Simulation summary

Within PBEsol+DMFT, Fe4Al3 [I4/mmm] (+1.5% uniaxial strain along [001]) is found to have a Sommerfeld coefficient γ of 188.93 mJ/(mol K²).
KMn(CO3)F [P-6c2] was studied in r²SCAN+U, where its isochoric molar heat capacity at 50 K equals 33.6 J/(mol K), its isochoric molar heat capacity at 100 K equals 73.5 J/(mol K), its isochoric molar heat capacity at 200 K equals 109.2 J/(mol K), its isochoric molar heat capacity at 298 K equals 126.0 J/(mol K), its isochoric molar heat capacity at 600 K equals 152.6 J/(mol K) and its isochoric molar heat capacity at 1000 K equals 164.5 J/(mol K).
Within PBEsol, B20 NiSi is found to have a wavenumber of the lowest-lying optical phonon at the Brillouin zone centre (negative if imaginary) of 117.0 cm^-1, an isotropically averaged linear thermal expansion coefficient (TEC) at room temperature of 12.27 10⁻⁶/K, a mean Gruneisen parameter ⟨γ⟩ (300 K) of 2.202, a heat capacity at room temperature under constant pressure of 46.02 J/(mol K) and a standard entropy at 298.15 K of 52.02 J/(mol K). In experiments on NiSi (Pnma), the linear thermal expansion coefficient is 12 10⁻⁶/K (approximate average for polycrystalline thin film), the heat capacity is 10.9 cal/(mol K) (293 K) and the standard entropy is 47.58 J/(mol K) (298.15 K, adiabatic calorimetry).
Within r2SCAN, tetragonal ordered BaIn1.5Ga2.5 [No. 115] is found to have a convex hull distance ΔE_hull of 31 meV/atom, a cohesive energy of the solid of 3.03 eV atom⁻¹, a total DOS at the Fermi energy of 0.30 per eV per atom, a band-structure Sommerfeld coefficient γ_band of 3.50 mJ/(mol K²) and a D_calc of 6.32 g/cc.
Within r2SCAN, orthorhombic AuGeLa4O [No. 63] is found to have a convex hull distance ΔE_hull of 68 meV/atom, a cohesive energy of the solid of 5.10 eV atom⁻¹, a total DOS at the Fermi energy of 0.56 per eV per atom, a band-structure Sommerfeld coefficient γ_band of 9.17 mJ/(mol K²), a D_calc of 7.35 g/cc and an energy of formation including the spin-orbit interaction of -1.415 eV atom⁻¹.
Within PBEsol+DMFT, monoclinic Co4PdPt3 [No. 8] (applied [100]–[010] shear of +1.5%) is found to have a Sommerfeld coefficient γ of 151.04 mJ/(mol K²).
AlB2-type NbB2 [P6/mmm] was studied in r²SCAN with the coupling to phonons, where its electronic heat capacity coefficient calculated with r2SCAN, after any correction for spin-orbit interaction equals 4.24 mJ/(mol K²). Experiment gives NbB2 (P6/mmm) a Sommerfeld coefficient of 2.331 mJ/(mol K²).
Within PBEsol+DMFT, NaLiBa2Nb4O12 [I4/mmm] is found to have a Sommerfeld coefficient γ of 12.20 mJ/(mol K²).
trigonal BaF6InV [No. 156] was studied in r²SCAN+U, where its isochoric molar heat capacity at 50 K equals 69.3 J/(mol K), its isochoric molar heat capacity at 100 K equals 125.1 J/(mol K), its isochoric molar heat capacity at 200 K equals 179.1 J/(mol K), its isochoric molar heat capacity at 298 K equals 199.8 J/(mol K), its isochoric molar heat capacity at 600 K equals 217.8 J/(mol K) and its isochoric molar heat capacity at 1000 K equals 222.3 J/(mol K).
tetragonal Sc2ZnZr [No. 123] was studied in r2SCAN, where its convex hull distance ΔE_hull equals 33 meV/atom, its cohesive energy of the solid equals 4.00 eV atom⁻¹, its total DOS at the Fermi energy equals 0.92 per eV per atom, its band-structure Sommerfeld coefficient γ_band equals 8.64 mJ/(mol K²) and its D_calc equals 4.83 g/cc.
hexagonal NiPTa [No. 187] (fixed HfNiP cell) was studied in PBEsol+DMFT, where its Sommerfeld coefficient γ equals 1.050 mJ/(mol K²).
Within PBEsol+DMFT, orthorhombic Cu4Ni3Ru [No. 35] (applied [010]–[100] shear of +1.12%) is found to have a Sommerfeld coefficient γ of 43.248 mJ/(mol K²).
Within PBEsol+DMFT, tetragonal RuY3Zn2 [No. 123] is found to have a Sommerfeld coefficient γ of 12.006 mJ/(mol K²).
cubic Al8Ir4Sc3 [No. 225] was studied in r2SCAN, where its convex hull distance ΔE_hull equals 0.0 meV/atom, its cohesive energy of the solid equals 5.60 eV atom⁻¹, its total DOS at the Fermi energy equals 0.47 per eV per atom, its band-structure Sommerfeld coefficient γ_band equals 16.7 mJ/(mol K²), its D_calc equals 7.91 g/cc and its energy of formation including the spin-orbit interaction equals -0.979 eV atom⁻¹.
Within r2SCAN, hexagonal GeIrZr [No. 189] is found to have a convex hull distance ΔE_hull of 12 meV/atom, a cohesive energy of the solid of 6.52 eV atom⁻¹, a total DOS at the Fermi energy of 0.58 per eV per atom, a band-structure Sommerfeld coefficient γ_band of 4.08 mJ/(mol K²), a D_calc of 11.82 g/cc and an energy of formation including the spin-orbit interaction of -0.949 eV atom⁻¹. As measured, GeIrZr (Pnma) has a Sommerfeld coefficient of 8.25 mJ/(mol K²) (from the heat capacity, on a polycrystal).
trigonal Al2Co2Si [No. 164] (+1% [0001] uniaxial strain) was studied in PBEsol+DMFT, where its Sommerfeld coefficient γ equals 8.790 mJ/(mol K²).